Simulation summary

## trigonal AlSiS3 [P-31m]
r2SCAN+rVV10 results
bulk modulus K: 41 GPa

## cubic AuBe2 [Fd-3m], wavelength: 633, thickness: 10
r2SCAN meta-GGA results
lowest plasma energy ħω_p over all polarisations: 6.22 eV
ωp,mid/ωp,max (principal values): 1
reflectance at 633 nm: 49 %
localized surface plasmon resonance quality factor −ε1/ε2 at 633 nm: 0.13
L* value: 71
a* value: 5

## tetragonal LiAg2NbSe4 [P-42m]
HSE06 hybrid DFT results
theoretical energy gap: 1.90 eV

## In4GaP4Bi [Imm2]
optB88-vdW results
density of states N(E) averaged over approximately EF ± 0.2 eV: 0.098 states/eV per atom

## Ca3Ni4Ge2 [C2/m]
r2SCAN meta-GGA results
average atomic basin volume of calcium from Bader analysis: 14.3 Å^3
average atomic basin volume of nickel from Bader analysis: 18.7 Å^3
average atomic basin volume of germanium from Bader analysis: 23.1 Å^3

## HfRh4Zn3 [R-3m]
r2SCAN meta-GGA results
remark: metallic, and in good metals electrons carry most of the heat
ratio of bulk to shear moduli (K/G): 2.58
longitudinal wave speed cL: 5.08 km s⁻¹
transverse wave speed cT: 2.57 km s⁻¹
Debye sound velocity vD: 2.88 km s⁻¹
T_Debye: 354 K
minimal lattice thermal conductivity (k_min): 0.97 W/(m K)

## CaLa2Te4 [I-42d], at 600 K
r2SCAN+rVV10 results
phonon thermal conductivity along the a axis: 0.57 W/(m K)
LTC along the b-axis: 0.57 W/(m K)
lattice thermal conductivity along the c axis: 0.59 W/(m K)

## rhombohedral RbYSe2 [R-3m]
r2SCAN+rVV10 results
principal component of the electric field gradient at the rubidium site: -5.47 ×10²¹ V/m²
ηQ(Rb): 0.00
Rb quadrupolar coupling constant CQ (absolute value): 17.7 MHz
highest Rb NQR frequency: 8.84 MHz
principal component of the electric field gradient at the yttrium site: 1.33 ×10²¹ V/m²
ηQ(Y): 0.00

## Fm-3m RbF(100) on Fm-3m NaCl(100), fit 2
r2SCAN+rVV10 results
W_sep: 0.203 J/m2
shortest interfacial contact distance: 2.24 Å
interfacial dipole energy: -0.966 eV

## triclinic In2CrF6 [P-1], at 300 K
r2SCAN+U results
median MFP of heat-carrying phonons: 7.0 nm
κ-weighted median phonon speed: 2.0 km s⁻¹
median τph (heat carriers): 3.4 ps

## monoclinic Y2Ir2Zn3 [C2/m]
r2SCAN meta-GGA results
plasma frequency: 3.72 eV
root-mean-square Fermi velocity: 4.66 ×10⁵ m/s
ρ0λ product: 17.4 ×10⁻¹⁶ Ω m²
lowest plasma frequency ωp: 3.41 eV
maximum plasma frequency: 4.12 eV
ρ0λ along the best axis: 14.6 ×10⁻¹⁶ Ω m²

## tetragonal Zn2CoO4 [P4122], at 600 K
r2SCAN+U results
third-order force as a percentage of the second-order force for classical thermal displacements: 23
4ph percentage of the scattering rate of heat-carrying modes: 10
percentage of lattice thermal conductivity from wave-like tunnelling: 12

## monoclinic CoPt5 [C2/m]
r2SCAN meta-GGA results
magnetization M: 0.62 μB per atom

## monoclinic Ag2MnP2S6 [C2/c]
HSE06 hybrid DFT results
theoretical energy gap: 3.26 eV

## trigonal K3NaHg2F9 [P-3m1]
r2SCAN meta-GGA results
Curie point: 124 K
MFA critical temperature Tc: 321 K
ΘCW: 288 K
bandwidth of the spin-wave dispersion: 1360 meV

## AuCu I, +1% uniaxial strain along [100]
EAM (force field) results
softest optical mode frequency at q = 0 (negative if unstable): 148.4 cm⁻¹

## rhombohedral PZT 50/50 (Pb2ZrTiO6) [R3m], antimony at the titanium position (SbTi)
DD-RSH-CAM results
0–0 transition energy for hole capture starting from charge state 0: 3.00 eV
Franck–Condon shift for hole capture at charge 0: 0.83 eV
average phonon energy for hole capture in charge state 0: 81 meV
PL FWHM (300 K, hole capture, initial charge 0): 0.64 eV

## rhombohedral La2C [R-3m]
optB86b-vdW results
sliding energy barrier: 0.87 meV Å⁻²
sliding energy barrier (higher value if there are two interlayer gaps): 0.87 meV Å⁻²

## Mg2RhPt [Fm-3m]
r2SCAN meta-GGA results
atomic volume: 15.0 Å³/atom

## triclinic Ba7Cr(BO3)6 [P-1]
r2SCAN+U results
formation energy relative to the convex hull: 19 meV atom⁻¹
mass density: 4.86 g cm⁻³

## cubic SrLaAl4 [F-43m]
r2SCAN meta-GGA results
interband imaginary permittivity ε″ at 0.5 eV: 78
interband imaginary permittivity ε″ at 0.75 eV: 63
interband imaginary permittivity ε″ at 1 eV: 35
interband imaginary permittivity ε″ at 1.25 eV: 32
interband imaginary permittivity ε″ at 1.5 eV: 29
interband imaginary permittivity ε″ at 2 eV: 23

## monoclinic Li2BiNpSe4 [P2/m]
HSE06 hybrid DFT results
theoretical energy gap: 1.42 eV

## tetragonal zirconium germanate (ZrGeO4) [I41/amd]
r2SCAN meta-GGA results
highest lattice vibrational frequency: 939 cm⁻¹
centroid of the phonon DOS: 403 cm⁻¹
equivalent Debye temperature for the first phonon frequency moment: 773 K
largest phonon band gap: 153 cm⁻¹
ZPE: 75.0 meV atom⁻¹
constant-volume specific heat (Cv, 298 K): 0.477 J/(g K)

## orthorhombic CsPaB2O6 [Pmn21]
r2SCAN meta-GGA results
band gap Eg neglecting spin-orbit coupling (r2SCAN): 3.63 eV

## orthorhombic Rh2AlSi [Cmcm]
r2SCAN meta-GGA results
product of resistivity and electron mean free path along the least favourable axis: 25.3 ×10⁻¹⁶ Ω m²

## monoclinic Sr3Pt2Sb4 [C2/m]
r2SCAN+rVV10 results
Fermi-level DOS including spin-orbit effects: 0.37 per eV per atom

## monoclinic La2ScAlO6 [P21/c], magnesium at the scandium position (MgSc)
r2SCAN with HSE06 band edges results
number of singly occupied orbitals in the +1 charge state: 0.00
number of singly occupied orbitals in the 0 charge state: 1
number of singly occupied orbitals in the -1 charge state: 0.00

## hexagonal Y3Mg3IrCuAl [P-6]
r2SCAN meta-GGA results
plasma frequency: 3.23 eV
root-mean-square Fermi velocity: 3.22 ×10⁵ m/s
ρ0λ product: 18.5 ×10⁻¹⁶ Ω m²
lowest plasma frequency ωp: 2.55 eV
maximum plasma frequency: 4.27 eV
ρ0λ along the best axis: 10.9 ×10⁻¹⁶ Ω m²

## monoclinic dibarium ferrite (Ba2Fe2O5) [C2/c]
r2SCAN + spin-orbit coupling results
magnetocrystalline anisotropy energy: 0.029 meV per magnetic atom

## tetragonal zirconium titanate (ZrTiO4) [P4/nbm]
HSE06 hybrid DFT results
theoretical energy gap: 4.58 eV
experimental value: ZrTiO4 (alloy, Pbcn): band gap 3.65 eV (diffuse reflectance at room temperature)

## Mn5FeCo4 [P4/mmm]
r2SCAN + spin-orbit coupling results
spin magnetisation: 1.78 T

## CdInAsS [R3m]
r2SCAN+rVV10 shifted to the HSE06 gap results
theoretical absorption onset relative to the band gap: 0.05 eV
photon energy at which the direct absorption coefficient reaches 10 μm⁻¹: 2.33 eV
direct contribution to the absorption coefficient at 589 nm: 6.4 per μm
ideal solar cell efficiency η (thickness L = 0.5 μm, direct absorption): 27.7 %